Simulation summary

With r2SCAN, we obtain for Ca$_{2}$CuNiN$_{2}$ (space group Pmmm) a permittivity at 633 nm (ε1) of 5.4 and a permittivity at 633 nm (ε2) of 4.6. With r2SCAN with HSE06 band edges, we obtain for antimony substituting for germanium in K$_{3}$Ge(OH)S$_{3}$·H$_{2}$O (space group P$\bar{1}$) (at the chemical potentials of the host's decomposition phases) (remark: further charges may be stable) a formation energy with Fermi level in mid gap of 1.53 eV. With HSE06, we obtain for CsFeF$_{6}$ (space group Cmmm) (wavelength: 193) a refractive index at 193 nm on HSE06's bands of 1.85 and a birefringence at 193 nm on HSE06's bands of 0.208. With PBEsol, we obtain for CaCu$_{3}$Si$_{2}$ (space group C2/m) a formation energy of -0.32 eV per atom. With HSE06, we obtain for Al on Si's site next to P on Si's site in 4H-SiC (space group P63mc) (remark: shallow levels aren't counted) an only stable charge of 0 e. With r2SCAN, we obtain for ScIn3F6 (space group Fmmm) a mean Bader charge (Sc) of 2.23 e, a mean Bader charge (In) of 0.92 e and a mean Bader charge (F) of -0.83 e. With HSE06, we obtain for Fr$_{5}$AuPoO$_{2}$ (space group P4/mmm) a calculated least direct gap of 1.67 eV, a calculated band gap with spin-orbit coupling of 1.47 eV and a calculated least direct gap with spin-orbit coupling of 1.49 eV. With r2SCAN + spin-orbit coupling, we obtain for hole transport in HgCdSe$_{2}$ (space group Cm) (remark: The undoped crystal's own electrons and holes change the coefficient by 10 μV/K or more up to 10¹⁹ per cm³ at 300 K, up to 10¹⁹ at 600 K and up to 10²⁰ at 900 K, and the second set's often at heavier doping and lower temperature too. Those values, of which some even have their sign reversed, hang on the gap, and on giving electrons and holes the same relaxation time. r2SCAN usually makes a gap too narrow. HSE06 gives these bands a gap of 0.54 eV) a Seebeck coefficient at 600 K (doping 1e+18 per cm³) of -80 μV/K, a Seebeck coefficient at 600 K (doping 1e+19 per cm³) of 162 μV/K, a Seebeck coefficient at 600 K (doping 1e+20 per cm³) of 216 μV/K and a Seebeck coefficient at 600 K (doping 1e+21 per cm³) of 92 μV/K. With HSE06, we obtain for Rb$_{4}$KNaBi$_{2}$ (space group P$\bar{6}$m2) a calculated band gap of 0.31 eV. With r2SCAN with HSE06 band edges, we obtain for nitrogen substituting for oxygen in GaGeO$_{3}$ (space group P$\bar{3}$1m) (in the growth regime where the defect forms most readily) (remark: further charges may be stable) a formation energy with Fermi level at valence band top (charge 0) of 2.81 eV and a formation energy with Fermi level at valence band top (charge -1) of 4.88 eV. Calculations on K$_{2}$Ag$_{2}$TiSe$_{4}$ (space group C222) with r2SCAN+rVV10 yield a hole mass (harmonic mean over directions) of 0.695 m_e. Calculations on Rb$_{2}$Al$_{2}$Sb$_{2}$O$_{7}$ (space group P$\bar{3}$m1) (600 K) with r2SCAN yield a frequency below which heat is carried in 100 nm grains (50%) of 57 cm-1 and a frequency below which heat is carried in 100 nm grains (90%) of 272 cm-1. With r2SCAN, we obtain for Co23B6 (space group Fm-3m) a mean Bader charge (Co) of 0.13 e and a mean Bader charge (B) of -0.48 e. Calculations on Pd$_{6}$PtAu$_{5}$ (space group Cmmm) with r2SCAN yield a plasma frequency of 4.70 eV, a rms Fermi velocity of 3.94 ×10⁵ m/s, a resistivity times mean free path of 10.6 ×10⁻¹⁶ Ω m², a lowest plasma frequency of 4.20 eV, a highest plasma frequency of 5.07 eV and a resistivity times mean free path along best axis of 9.38 ×10⁻¹⁶ Ω m². With LDA, we obtain for SnCdSe2 (space group Pmmn) a density of states within about 0.2 eV of the Fermi level of 0.021 states/eV per atom. With RPBE against the same mixture relaxed again, we obtain for CaNiIn4 (space group Cmcm) (compare: mixture) an energy in RPBE above the mixture of its competing phases of -7 meV per atom. Calculations on CaAl$_{3}$Ge (space group I4mm) with r2SCAN yield a volume of 20.4 Å³ per atom. Calculations on Cd$_{3}$ZnO$_{4}$ (space group R$\bar{3}$m) with HSE06 yield a calculated band gap of 1.15 eV. Measurements on Cd3ZnO4 (alloy, Fm-3m) find an optical gap of 2.8 eV. With r2SCAN, we obtain for La$_{6}$MgAl$_{3}$AsSe$_{13}$ (space group P3) a bulk modulus of 48 GPa. With r2SCAN, we obtain for Sc$_{8}$C$_{3}$ON$_{3}$ (space group R$\bar{3}$m) a nearest neighbours (Sc–O) of 2.25 Å, a nearest neighbours (Sc–N) of 2.27 Å and a nearest neighbours (Sc–C) of 2.29 Å. With r2SCAN shifted to the HSE06 gap, we obtain for monoclinic GaAlO$_{3}$ (space group C2/m) a refractive index at 589 nm (perpendicular to the bc plane) of 1.78, a refractive index at 589 nm (along b) of 1.78 and a refractive index at 589 nm (along c) of 1.81. With r2SCAN, we obtain for Ca$_{2}$MgN$_{2}$ (space group P2$_{1}$/c) a highest polar longitudinal frequency of 598 cm-1. With r2SCAN+rVV10, we obtain for Pm-3m Ti3AlC(100) on F-43m ZnS(110) a shortest distance across of 2.12 Å and an interface dipole of 0.199 eV. With r2SCAN+rVV10 and r2SCAN, we obtain for BiIn3S4 (space group Cc) a largest longitudinal e of 0.73 C/m², a largest longitudinal d of 19.0 pC/N, a largest shear d of 38.6 pC/N, a size of hydrostatic d of 16.7 pC/N, a largest longitudinal g of 127 mV m/N and a largest thickness coupling k2 of 8.1 %. Calculations on the GaSb/In$_{0.625}$Al$_{0.25}$Ga$_{0.125}$As$_{0.6875}$Sb$_{0.3125}$ interface grown on GaSb(001) with HSE06 + spin-orbit coupling yield an electron barrier from the first layer into the second of -0.477 eV, a hole barrier from the first layer into the second of 0.412 eV, a calculated first layer's gap of 0.589 eV and a calculated second layer's gap of 0.525 eV. Calculations on Sc$_{2}$FeAgC (space group P4/mmm) with r2SCAN (remark: metallic, and in good metals electrons carry most of the heat) yield a bulk over shear modulus of 1.74, a longitudinal sound speed of 6.10 km/s, a transverse sound speed of 3.48 km/s, a mean sound speed of 3.86 km/s, a Debye temperature of 459 K and a minimum lattice thermal conductivity of 1.2 W/(m K). Calculations on Cs$_{2}$KNbBr$_{6}$ (space group C2/m) with r2SCAN+rVV10 yield a formation energy of -1.65 eV per atom. With r2SCAN, we obtain for LiAg$_{3}$Te$_{2}$ (space group C2/m) an electrons per atom (filled shells, Ag 4d) of 9.9, a band centre from the valence band top (filled shells, Ag 4d) of -4.53 eV, an electrons per atom (filled shells, Te 5s) of 1.8, a band centre from the valence band top (filled shells, Te 5s) of -11.42 eV, an electrons per atom (filled shells, Te 5p) of 4.8 and a band centre from the valence band top (filled shells, Te 5p) of -2.73 eV. Calculations on Mg3PtAl3Si2 (space group P-62m) with r2SCAN yield a mean Bader basin volume (Mg) of 6.1 Å³, a mean Bader basin volume (Pt) of 39.1 Å³, a mean Bader basin volume (Al) of 8.6 Å³ and a mean Bader basin volume (Si) of 35.5 Å³. With r2SCAN, we obtain for Ca4BiTe2Br (space group I4/mmm) (at 2 GPa) a lowest optical phonon at the zone centre (negative if imaginary) of 53.13 cm⁻¹. With r2SCAN+rVV10, we obtain for KOsONBr5 (space group P-1) a nearest neighbours (O–N) of 1.14 Å, a nearest neighbours (Os–N) of 1.74 Å, a nearest neighbours (Os–Br) of 2.48 Å and a nearest neighbours (K–Br) of 3.30 Å. Calculations on SrHgGeSe$_{4}$ (space group Ama2) with r2SCAN+rVV10 yield a bulk modulus of 36 GPa.